First-principles data

1. trigonal Al2 In1 P2 Sb1 [P3m1], using the InAl2P2As cell parameters: DFT (PBEsol) avg. NN distance r_NN 2.411 Å, mean Sb-site bond distance (CN = 4) 2.644 Å
2. Ge, doped with 10^20.1 cm⁻³ Ga, grown at 650 °C: HSE (25% exact exchange in Si, 33% in Ge) defect energies with mass action log₁₀(p/cm⁻³) 20.10, log₁₀ solid solubility (cm⁻³) 20.51, μ − μ_sat -0.252 eV
3. orthorhombic Fe1 Li2 N3 Sr3 [Pmmm]: r2SCAN meta-GGA crystallographic density D_x 3.81 g/cm3, energy relative to the most stable decomposition products 32 meV atom⁻¹, cohesive energy per atom 3.67 eV/atom
4. AlGeTe3 [R-3]: r2SCAN+D4 crystallographic density D_x 5.38 g/cm3, energy relative to the most stable decomposition products -5 meV atom⁻¹
5. NaCl-type strontium selenide: GW (G0W0 from PBE) computed energy gap 3.54 eV [measured: band gap 3.81 eV (single crystal, optical spectra)]
6. LuOCl [P4/nmm]: HSE06 hybrid DFT magnetic moment 0.00 μB/atom
7. orthorhombic Ba1 O6 Sr1 Zr2 [Imm2]: r2SCAN meta-GGA computed direct band gap 4.12 eV
8. rhombohedral S3 Sb1 Tl3 [R3m]: r2SCAN meta-GGA magnetic moment 0.00 μB/atom